DFT results

- ScAlCO (P63mc): r2SCAN meta-GGA volume 11.6 Å³/atom; vs measured: ScAlCO (R-3m): volume 11.55 Å³/atom (293 K, diffraction)
- BaNd2Ti3O10 (P21/m): PBE0 (remark: it relaxed far from the starting structure) volume 13.1 Å³/atom; vs measured: volume 12.99 Å³/atom (diffraction)
- Sn2IrO6 (Cmmm): r2SCAN+rVV10 volume 11.5 Å³/atom
- rock-salt SrS (Fm-3m): vdW-DF-cx volume 26.8 Å³/atom; vs measured: volume 27.14 Å³/atom (diffraction)
- Co3Pd (P63/mmc): r2SCAN meta-GGA volume 11.9 Å³/atom
- Lu5Ru4In (P4/mmm): PET-OMat-S (machine-learned potential) volume 19.8 Å³/atom
- Mg2SiGeP3Bi (P1): PET-OMat-S (machine-learned potential) volume 24.4 Å³/atom
- Ba5SrAuScHf2Ti2O18 (Imm2): r2SCAN meta-GGA volume 13.6 Å³/atom